Calculated properties

formula; space group; case; experimental value; theory; volume [Å³/atom]
orthorhombic TiGe₅; Pmma; -; -; DFT-r2SCAN; 19.0
monoclinic lithium phosphinate; C2/m; -; volume 12.86 Å³/atom (293 K, diffraction); r2SCAN+rVV10; 12.2
Zr(Te₀.₂₄₀₅Se₀.₇₅₉₅)₂; P-3m1; random substitutional alloy; -; r2SCAN+rVV10; 27.3
monoclinic C₄H₈CuN₂O₄; P2₁/c; P = 4 GPa; C4H8CuN2O4 (P21/c) at ambient pressure: volume 8.43 Å³/atom (298 K, diffraction); PET-OMat-S+D3(BJ) (machine-learned potential); 7.2
cubic bismuth tin oxide; -; biaxially strained by -2% in the (110) plane; -; PET-OMAD-S (machine-learned potential); 13.3
rock-salt cadmium monosulfide; -; uniaxially strained by +1% along [111]; unstrained CdS (F-43m): volume 24.81 Å³/atom (diffraction); PBEsol+D3; 19.5
Rb3Na3CaBr8; R-3m; -; -; r2SCAN+rVV10; 33.8
cubic K₃MoSe₄; I-43m; -; -; DFT-r2SCAN; 31.7
monoclinic Np(SO₄)₂; C2/m; -; -; DFT-r2SCAN; 11.8
tetragonal ZrCuAg₂; I-4m2; -; -; DFT-PBEsol; 16.5
monoclinic MnH₂Te₂; C2/m; -; -; r2SCAN+rVV10; 22.8
KC2N2I; C2/m; -1% uniaxial strain along [010]; -; mBEEF; 25.8
tetragonal Fr₃MnF₆; I4/mmm; -; -; r2SCAN+U; 22.4
monoclinic PdAuTeO₆; C2/c; -; -; DFT-r2SCAN; 12.5
monoclinic Ru₂Ag₃Cu₃; C2/m; -; -; MACE-MPA-0 (machine-learned potential); 14.8
rhombohedral Ho₆Ni₁₃Ga₃; R-3m; -; -; DFT-r2SCAN; 15.2
trigonal TiNb₃CN₃; P3m1; uniaxially strained by -2.4% along [11-20]; -; PET-MAD-S 1.6 (machine-learned potential); 10.7
tetragonal Pt₄Pd₆LiCu; I4/mmm; -; -; r2SCAN+rVV10; 14.2
FrBiBr6; R-3; -; -; DFT-r2SCAN; 37.5
tetragonal Y₂Sc₂Sn₂N; I4/mmm; -; -; PET-OMat-S (machine-learned potential); 22.4
monoclinic Ti₂IClBr₄; Pm; -; -; rVV10; 29.0
orthorhombic In₄NAs₃; Amm2; biaxially strained by -2.25% in the (001) plane; -; MACE-MPA-0 (machine-learned potential); 25.1
orthorhombic Cr₃CP; Cmcm; alternating spin-up and spin-down (100) planes; -; DFT-PBEsol; 10.2
tetragonal Sc₅Ir₄Sn; P4/mmm; -; -; DFT-r2SCAN; 17.9